DFT results

- orthorhombic Ta3ReS6Se2 (Imm2): r²SCAN+D3(BJ) computed electronic band gap 0.0 eV
- wurtz-stannite Li2CdGeS4, on the r2SCAN structure: CAM-B3LYP computed electronic band gap 6.2 eV [expt.: band gap 3.15 eV]
- rhombohedral Ba4PdO6 (R-3c): DFT (r2SCAN) computed electronic band gap 1.7 eV
- monoclinic NbVO5 (P21/m): hybrid DFT (HSE06) computed electronic band gap 3.3 eV
- orthorhombic CuAu2Zn6 (Immm): DFT (r2SCAN) computed electronic band gap 0.0 eV
- monoclinic CuSnO2 (C2/m), -1.5% biaxial strain in the (010) plane: HSE12 computed electronic band gap 2.6 eV
- trigonal AgMnRhCl6 (P-31c): hybrid DFT (HSE06) computed electronic band gap 2.8 eV
- orthorhombic Ba2YAlO5 (Imma): DFT (r2SCAN) computed electronic band gap 3.5 eV